BaSeS₂ in P4̄2₁m, #113 by r²SCAN → volume 26.1 Å³ per atom
B20 ruthenium monosilicide by PBE → computed band gap 0.22 eV; vs measured: band gap = 0.31 eV (activated resistivity)